[PBEsol] AgPdNiGa (space group Pmmm) (remark: doubtful: it relaxed to a cell whose proportions differ from the given one's by over 8%): average volume per atom = 13.8 Å³ per atom
[r2SCAN+U] Ba₂CuWO₆ (space group I4/mmm): average volume per atom = 13.5 Å³ per atom; vs experiment: Ba2CuWO6 (I4/m): volume 13.37 Å³/atom (diffraction)
[r2SCAN+rVV10] Pr3SnN (space group Pm-3m): average volume per atom = 25.6 Å³ per atom
[r²SCAN] HgZn₃S₄ (space group Pmn2₁): average volume per atom = 21.0 Å³ per atom